Compound & Space group & System & Functional & Remark & Result & lab value \\
\hline
Li$_3$RhH$_4$ & Cmcm, #63 & conduction-band electrons & r2SCAN+SOC & The undoped crystal's own electrons and holes change the coefficient by 10 μV/K or more up to 10¹⁹ per cm³ at 600 K and up to 10¹⁹ at 900 K, and the second set's often at heavier doping and lower temperature too. Those values hang on the gap, and on giving electrons and holes the same relaxation time. r2SCAN usually makes a gap too narrow. HSE06 gives these bands a gap of 1.00 eV & highest power factor over relaxation time (300 K) 16 ×10¹⁰ W/(m K² s); highest power factor over relaxation time (600 K) 49 ×10¹⁰ W/(m K² s); highest power factor over relaxation time (900 K) 84 ×10¹⁰ W/(m K² s) & - \\
Ba$_4$Au & I4$_1$/amd, #141 & - & DFT (r2SCAN) & - & resistivity times mean free path along worst axis 56.0 ×10⁻¹⁶ Ω m²; spin polarisation of current 9 % & - \\
Ba2MgGe2O7 & P-421m & electrons & r2SCAN+SOC & - & Seebeck coefficient at 600 K (doping 1e+18 per cm³) -472 μV/K; Seebeck coefficient at 600 K (doping 1e+19 per cm³) -277 μV/K; Seebeck coefficient at 600 K (doping 1e+20 per cm³) -110 μV/K & - \\
Ca$_3$Ni$_2$Cu$_2$Sb$_4$ & P$\bar{3}$m1, #164 & - & DFT (r2SCAN) & - & states at Fermi level with spin-orbit coupling 0.47 per eV per atom & - \\
yavapaiite-type BaGe(PO4)2 & C2/m & at 600 K & DFT (r2SCAN) & - & median free path (heat carriers) 2.3 nm; median speed (heat carriers) 2.8 km/s; median lifetime (heat carriers) 0.88 ps & - \\
α-SnS & Pnma & -0.75% uniaxial strain along [010] & DFT (PBEsol) & - & volume 23.5 Å³ per atom & unstrained SnS (Pnma): volume 24.19 Å³/atom (diffraction) \\
TiCu$_6$Zn & C2/m, #12 & - & DFT (r2SCAN) & - & shear modulus 55.5 GPa; Young's modulus 149 GPa; Poisson ratio 0.34; density 8.37 g/cm³; hydrostatic bulk modulus 153 GPa; universal anisotropy index 2.2 & - \\
Ga$_3$AlPBiAs$_2$ & Pm, #6 & - & BEEF-vdW & - & calculated band gap 0.00 eV & - \\
Ni$_6$Pt & C2/m, #12 & - & DFT (r2SCAN) & - & calculated band gap 0.00 eV & - \\
V$_2$FeNiIr$_2$Al$_2$ & P$\bar{4}$m2, #115 & - & DFT (r2SCAN) & - & shear modulus 65.7 GPa; Young's modulus 179 GPa; Poisson ratio 0.36; density 10.4 g/cm³; hydrostatic bulk modulus 216 GPa; universal anisotropy index 5.8 & - \\
Mg$_4$CdS$_5$ & R3m, #160 & - & DFT (r2SCAN) & - & magnetic moment 0.00 μB per atom & - \\
C$_{12}$H$_{18}$O$_2$S & C2, #5 & - & r2SCAN+SOC & - & valence spin splitting 0.00 meV; conduction spin splitting 0.00 meV & - \\
Dy$_2$OS$_2$ & Pnma, #62 & interstitial O & hybrid DFT (HSE06) & further charges may be stable; 4f levels left out & transition level above valence band (0/-2) 2.19 eV; transition level below conduction band (0/-2) 0.94 eV & - \\
C16H18CdN12O2S2 & P-1 & - & r2SCAN+rVV10 & - & distance to the next valence band 0.02 eV & - \\
rutile GeO$_2$ & P4$_2$/mnm, #136 & pair made of Ga substituting for Ge and Si substituting for Ge & DFT (r2SCAN) & - & lowest energy found relative to the nearest pair (charge -1, 4.41 Å apart) 0.04 eV & - \\
SrTiVO$_5$ & C2/c, #15 & neutral Ti antisite on the vanadium site, 32 atoms per supercell & DFT (r2SCAN) & doubtful: differences from other cells or methods may come from unequal k-meshes, smearings or other settings & largest spin moment on one atom 0.707 μB & - \\
rhombohedral LaAlO$_3$ & - & aluminum–oxygen divacancy & PBE0 & the host may rearrange around v_Al–v_O(+3); the host may rearrange around v_Al(+1); a level of v_Al–v_O may be missing & binding energy (positive if they attract) (v_Al(+1) + v_O(+2) → v_Al–v_O(+3)) 1.40 eV & - \\
CsKPaF$_6$ & P$\bar{3}$1c, #163 & - & DFT (r2SCAN) & - & energy above hull 57 meV/atom; cohesive energy 5.12 eV/atom; density 3.82 g/cm³; formation energy with spin-orbit coupling -3.651 eV/atom & - \\
Ba$_2$MgBiSb & Cmc2$_1$, #36 & - & r2SCAN+rVV10 & - & elastic constant (C44) 14.8 GPa; elastic constant (C55) 24.5 GPa; elastic constant (C66) 26.3 GPa & - \\
CuAu-I ordered InGaAs2 & P-4m2 & - & HSE06+SOC & - & undoped conductivity over relaxation time (300 K) 6e-06 ×10¹⁸ per Ω m s; undoped conductivity over relaxation time (600 K) 0.0069 ×10¹⁸ per Ω m s; undoped conductivity over relaxation time (900 K) 0.093 ×10¹⁸ per Ω m s & - \\
NbS & Pnma & on the lattice of VS & HSE12 & - & density of states within about 0.4 eV of the Fermi level 0.335 states/eV per atom & - \\
La$_2$Cu$_4$InAl$_3$ & P$\bar{4}$m2, #115 & - & DFT (r2SCAN) & - & volume 19.4 Å³ per atom & - \\
BaAs$_2$O$_6$ & C2/c, #15 & for T = 600 K & DFT (r2SCAN) & - & frequency below which heat is carried in 100 nm grains (50%) 68 cm-1; frequency below which heat is carried in 100 nm grains (90%) 359 cm-1 & - \\
La$_3$Zn$_4$Si$_2$ & C2/m, #12 & - & DFT (r2SCAN) & - & bulk modulus 71 GPa & - \\